DFT results

compound & space group & system & measured & theory & remark & result \\
\hline
tetragonal Rh2Pt3Cu & P4/mmm & - & - & r2SCAN meta-GGA & - & distance to the convex hull 28 meV atom⁻¹; E_coh 5.37 eV/atom; density of states at the Fermi level 1.12 per eV per atom; Sommerfeld parameter γ from the bare DOS at EF 15.90 mJ/(mol K²); ρ 16.65 g/cm³; ΔEf with SOC -0.069 eV/atom \\
cubic PaRh3H & Pm-3m & - & - & r2SCAN meta-GGA & - & distance to the convex hull 0.0 meV atom⁻¹; E_coh 5.76 eV/atom; density of states at the Fermi level 0.70 per eV per atom; Sommerfeld parameter γ from the bare DOS at EF 8.25 mJ/(mol K²); ρ 13.31 g/cm³; ΔEf with SOC -0.780 eV/atom \\
monoclinic V8Ga3 & C2/m & - & - & r2SCAN meta-GGA & - & distance to the convex hull 65 meV atom⁻¹; E_coh 4.39 eV/atom; density of states at the Fermi level 0.70 per eV per atom; Sommerfeld parameter γ from the bare DOS at EF 18.1 mJ/(mol K²); ρ 6.78 g/cm³ \\
YFeC2 & Cc & - & - & r2SCAN meta-GGA & - & distance to the convex hull 23 meV atom⁻¹; E_coh 6.29 eV/atom; density of states at the Fermi level 0.11 per eV per atom; Sommerfeld parameter γ from the bare DOS at EF 1.08 mJ/(mol K²); ρ 5.69 g/cm³ \\
tetragonal Ni3Sb & I4/mmm & - & - & PBEsol+DMFT & - & coefficient of the T-linear term in the electronic heat capacity 10.964 mJ/(mol K²) \\
rhombohedral Sc3NbNi8 & R3m & - & - & r2SCAN meta-GGA & - & distance to the convex hull 46 meV atom⁻¹; E_coh 5.03 eV/atom; density of states at the Fermi level 0.83 per eV per atom; Sommerfeld parameter γ from the bare DOS at EF 23.4 mJ/(mol K²); ρ 7.31 g/cm³ \\
orthorhombic FeCuZn & Pbcm & - & - & r2SCAN meta-GGA & - & distance to the convex hull 66 meV atom⁻¹; E_coh 3.35 eV/atom; density of states at the Fermi level 0.42 per eV per atom; Sommerfeld parameter γ from the bare DOS at EF 2.97 mJ/(mol K²); ρ 8.34 g/cm³ \\
wurtzite-derived Mg2PN3 & - & - & - & r2SCAN meta-GGA & - & phonon contribution to the entropy (T = 50 K) 1.8 J/(mol K); phonon contribution to the entropy (T = 100 K) 10.8 J/(mol K); phonon contribution to the entropy (T = 200 K) 40.8 J/(mol K); phonon contribution to the entropy (T = 298 K) 73.2 J/(mol K); phonon contribution to the entropy (T = 600 K) 153.0 J/(mol K); phonon contribution to the entropy (T = 1000 K) 222.6 J/(mol K) \\
rhombohedral Tm6SbO12 & R-3 & - & - & r2SCAN meta-GGA & - & distance to the convex hull 19 meV atom⁻¹; density of states at the Fermi level 0.41 per eV per atom; Sommerfeld parameter γ from the bare DOS at EF 18.2 mJ/(mol K²); ρ 9.02 g/cm³; net magnetic moment excluding 4f moments 1 μB per formula unit; ΔEf with SOC -3.477 eV/atom \\
tetragonal Cu2VGe & P4/mmm & - & - & r2SCAN meta-GGA & - & distance to the convex hull 95 meV atom⁻¹; E_coh 4.16 eV/atom; density of states at the Fermi level 0.38 per eV per atom; Sommerfeld parameter γ from the bare DOS at EF 3.56 mJ/(mol K²); ρ 8.06 g/cm³ \\
Nb3Sb & Pm-3n & at 2 GPa & Nb0.75Sb0.25 (alloy, Pm-3n) at ambient pressure: heat capacity = 24.45 J/(mol K) (300 K, heat-pulse calorimetry) & DFT (PBEsol) & - & frequency of the lowest Γ-point optical mode (negative values denote imaginary frequencies) 116.1 cm-1; average linear CTE at 300 K 6.547 ppm/K; heat-capacity-weighted average of the mode Grüneisen parameters at 300 K 1.738; constant-pressure heat capacity (Cp) at 300 K 96.24 J/(mol K); S(298.15 K) 124.72 J/(mol K) \\
marcasite-type ruthenium dinitride (RuN2) & - & - & - & r2SCAN meta-GGA & - & distance to the convex hull 270 meV atom⁻¹; E_coh 5.03 eV/atom; density of states at the Fermi level 0.34 per eV per atom; Sommerfeld parameter γ from the bare DOS at EF 2.40 mJ/(mol K²); ρ 7.96 g/cm³ \\
tetragonal ScNb2Mn3 & P4/mmm & at 4 GPa & - & PBEsol+DMFT & doubtful: the result may owe much to the strain of another method's geometry & coefficient of the T-linear term in the electronic heat capacity 39.756 mJ/(mol K²) \\
tetragonal SrAg2Ge2 & I4/mmm & - & - & ab initio molecular dynamics (r²SCAN, at a learned potential's melting point) & - & enthalpy of fusion from ab initio molecular dynamics 114.5 kJ/mol; volume expansion on melting ΔV/Vs 10.2 %; solid-phase volume Vs at the calculated Tm (AIMD) 23.08 A^3/atom; AIMD liquid density at the calculated melting point 5.86 g/cm³; atom-averaged self-diffusivity of the melt at the predicted melting point from first-principles molecular dynamics 1.9 10⁻⁵ cm²/s; DFT-MD melt DOS(EF) at the computed melting point 0.38 per eV and atom \\
orthorhombic HfZrCoNi & Amm2 & -2% biaxial strain in the (001) plane & - & PBEsol+DMFT & - & coefficient of the T-linear term in the electronic heat capacity 8.120 mJ/(mol K²) \\
LT-TbTiGe & - & - & - & r2SCAN meta-GGA & - & distance to the convex hull 0.0 meV atom⁻¹; density of states at the Fermi level 0.38 per eV per atom; Sommerfeld parameter γ from the bare DOS at EF 2.64 mJ/(mol K²); ρ 7.31 g/cm³; net magnetic moment excluding 4f moments 0.47 μB per formula unit \\